DFT results

Compound	Symmetry	System	Functional	Result	measured
hexagonal lanthanum(0001)/α-Pa(110) interface	-	-	r2SCAN+rVV10	ideal work of separation 2.15 J/m²; minimum interfacial distance 3.11 angstrom; contact potential across the interface -0.219 eV	-
Heusler Co2TiGa	-	-	r²SCAN	atomic volume 12 Å³/atom	volume 12.50 Å³/atom (diffraction)
ZrCoSn	P-62m	double counting: fixed, kelvin: 600	r2SCAN+DMFT at 600 K with a fixed double counting	magnetic-ion PDOS normalized to the total DOS at the poorer DMFT gap edge (0 when the gap is absent or determined by a wide band) 0.00 %	-
BaSr2SnSe4	No. 74	-	r2SCAN+rVV10 shifted to the HSE06 gap	n(0) 2.55; high-frequency dielectric constant 6.48; index of refraction n for 589 nm light 2.80; static electronic birefringence 0.022; birefringence at a wavelength of 589 nm 0.048; lowest photon energy with direct absorption coefficient α_dir ≥ 1 μm⁻¹ 2.53 eV	-
BaAlGaSe4	Ama2	-	r²SCAN	mass density 4.450 g/cm³; average nearest-neighbor distance ⟨dNN⟩ 2.540 angstrom; lattice parameter along the a axis 11.48 angstrom; b lattice parameter 11.44 angstrom; unit-cell edge length c 6.251 angstrom; average distance from Ga to its 4 nearest neighbors 2.423 angstrom	-
La2PtAuAl6	P4mm	-	PBEsol with spin–orbit coupling	temperature coefficient of resistance (TCR) at 300 K 0.37 % per K; resistivity ρ at T = 77 K 4.7 micro-ohm cm; 300 K resistivity of a 8 nm line along the most conductive of the three axes 48 micro-ohm cm; current-weighted electron mean free path at 300 K 7.6 nm; τ_Drude (300 K) 12 fs; carrier thermal conductivity at 300 K according to the Wiedemann–Franz law 25 W/mK	-
Sc8FeCu2	C2/m	-	r²SCAN	B0 71 GPa	-
NaAuTe	No. 194	-	r2SCAN+rVV10	single-crystal elastic constant C11 108 GPa; single-crystal elastic constant C12 76.0 GPa; single-crystal elastic constant C13 13.6 GPa; single-crystal elastic constant C33 31.1 GPa; single-crystal elastic constant C44 7.2 GPa	-
SrCuSi	No. 194	-	r²SCAN	width of the photon-energy range with hyperbolic dispersion 0.78 eV; mean interband ε″ (800–2500 nm) 17	-
La3LuZr4O14	No. 166	-	r²SCAN	ΔE_hull 31 meV/atom; cohesive energy 7.35 eV atom⁻¹; mass density 6.37 g/cm³	-
Na2CdGeS4	No. 121	-	vdW-DF3-opt1	calculated VBM–CBM gap 2.1 eV	-
C10H22PPt	No. 2	-	r2SCAN+rVV10	enthalpy of formation -0.1 eV atom⁻¹	-